First-principles data

monoclinic Y6As2TeS3 (space group C2/m) | r2SCAN | electrons per atom (filled shells, Y 4d): 2.1 | electrons per atom (filled shells, As 4s): 1.5 | band centre from the Fermi level (filled shells, As 4s): -11.47 eV | electrons per atom (filled shells, As 4p): 4.0 | band centre from the Fermi level (filled shells, As 4p): -3.33 eV | electrons per atom (filled shells, Te 5s): 1.6
orthorhombic Tb3ReB7 (space group Cmcm) | r2SCAN | resistivity at 300 K: 144.4 μΩ cm
trigonal BiTiTaO6 (space group P-31c) | r2SCAN | nearest neighbours (Ti–O): 1.96 Å | nearest neighbours (Ta–O): 1.98 Å | nearest neighbours (Bi–O): 2.38 Å
cubic Ti3Pb (space group Pm-3m) | PBEsol | density of states within about 0.2 eV of the Fermi level: 1.539 states/eV per atom | mean Fermi velocity: 1.967 10⁵ m/s | shear modulus (Hill average): 29.99 GPa | Young's modulus (Hill average): 82.87 GPa | elastic constant C11: 121.5 GPa | elastic constant C12: 114.2 GPa
orthorhombic TaRhS4 (space group Pmn2_1) | HSE06 | calculated least direct gap: 1.03 eV | calculated band gap with spin-orbit coupling: 0.99 eV | calculated least direct gap with spin-orbit coupling: 1.02 eV
scheelite-type strontium molybdate, Co_Mo defect, 25% Co doping | r2SCAN | lattice constant a: 5.376 Å | lattice constant c: 12.03 Å | mean distance from the doped site to its 4 nearest neighbours: 1.674 Å | change in volume per atom: -0.912 %
orthorhombic copper antimony disulfide (CuSbS2) (space group Pnma) | HSE06 | calculated band gap: 1.50 eV [experiment: band gap 1.4 eV (powder, diffuse reflectance)]
monoclinic Na2MnGeO4 (space group Pc), (011) slab, terminated by half a plane of Na over O, from the bulk band edges | r²SCAN+U | surface electron affinity: 2.70 eV
NbAu2(11-20)/SrS(100) stack | r²SCAN+rVV10 (remark: this method failed a lab check: work of separation) | work of separation: 1.18 J/m²
triclinic Ti3Pd6Sn (space group P-1) | r2SCAN | mean Bader charge (Ti): 1.38 e | mean Bader charge (Pd): -0.76 e | mean Bader charge (Sn): 0.41 e
tetragonal Ta4Fe4Si7 (space group I4/mmm) | r2SCAN | sizes of spin moments (with spin-orbit coupling, Fe): 1.57 μB
orthorhombic V2O2(AsO4) (space group P2_12_12_1) | HSE06 | calculated least direct gap: 2.34 eV
cubic HfMn4Zn (space group F-43m) | LDA (remark: doubtful: it includes the strain energy of another functional's geometry) | formation energy: -0.11 eV per atom
rhombohedral Cs2Ni3VF12 (space group R-3m) | r²SCAN+U | energy above hull: 33 meV/atom | density: 4.33 g/cm³
tetragonal CaSe2 (space group I4/mcm), absolute temperature 300 K | r2SCAN | cubic forces at classical thermal displacements percent of harmonic: 19 | four phonon percent of heat carrying phonons scattering: 7 | tunnelling percent of conductivity: 4
tetragonal LaAgIn6 (space group P4/mmm) | r2SCAN | formation energy: -0.28 eV per atom
chalcopyrite CuBS2, (110)-plane biaxial strain: +3%, cell clamped out of plane | r2SCAN | lowest optical phonon at the zone centre (negative if imaginary): 93.26 cm⁻¹ | mean electronic relative permittivity: 7.716 | long-wavelength refractive index (mean over directions): 2.778
cubic MnRuRhSb (space group F-43m) | r2SCAN | mean Bader charge (Mn): 0.84 e | mean Bader charge (Ru): -0.58 e | mean Bader charge (Rh): -0.68 e | mean Bader charge (Sb): 0.42 e
KGdOF2 (space group Pnma) | r²SCAN+U ΔSCF, scaled to measurement | estimated energy of Ce³⁺'s lowest 4f-5d absorption: 2.85 eV
tetragonal LaNiCuGa2 (space group P4/nmm) | r2SCAN | mean Bader charge (La): 1.53 e | mean Bader charge (Ni): -0.71 e | mean Bader charge (Cu): -0.42 e | mean Bader charge (Ga): -0.20 e
Cu2IrZn (space group P4/mmm) | r2SCAN | lowest optical phonon at the zone centre (negative if imaginary): 138.0 cm⁻¹
1T-vanadium disulfide | rev-vdW-DF2 | volume: 16.7 Å³ per atom
monoclinic PdAuTeO6 (space group C2/c), absolute temperature 300 K | r2SCAN | median speed (heat carriers along the best direction): 1.9 km/s | median lifetime (heat carriers along the best direction): 24 ps
In2Sn2O7 (space group Fd-3m) | r2SCAN | mean electron effective mass: 0.19 electron masses